Computed values

Crystal & Space group & System & experimental value & Theory & Result \\
\hline
Li47N11Te7 & Cm & - & - & r²SCAN & mass density 2.74 g/cm3; ΔE vs. competing phases 31 meV atom⁻¹; cohesive energy 2.88 eV atom⁻¹ \\
TaRuSb & F-43m, No. 216 & - & - & PBEsol, at 300 K with vibrations & V(300 K) from PBEsol including phonons 19.23 Å^3/atom \\
cubic cadmium telluride & - & - & volume 34.01 Å³/atom (diffraction) & r²SCAN & cell volume per atom 35 Å^3/atom \\
A15 Nb3Os & Pm-3n & - & - & r²SCAN & EPC constant λ 0.522; average distance an electron travels between collisions at room temperature 4.852 nm \\
HgAl2S4 & I-4, No. 82 & - & - & r²SCAN & clamped-ion dielectric permittivity ε(∞) 5.27; min. optical phonon freq. (Γ point) 61 cm^-1; highest phonon frequency at Γ with the non-analytical term correction 495 cm^-1; average polar-mode frequency ⟨ω⟩ 89 cm^-1 \\
ScAl2N3 & P3m1 & +1% uniaxial strain along [0001] & - & GGA-PBE & CBM effective mass 1.16 m_e \\
barium hydride iodide & P4/nmm, No. 129 & - & - & DD-r2SCANH with spin-orbit coupling & calculated E_gap 4.3 eV \\
Ni3Tl2S2 & P6_3mc, No. 186 & - & - & r²SCAN & mass density 7.53 g/cm3; ΔE vs. competing phases 88 meV atom⁻¹; cohesive energy 3.69 eV atom⁻¹; DOS at EF 0.34 per eV per atom \\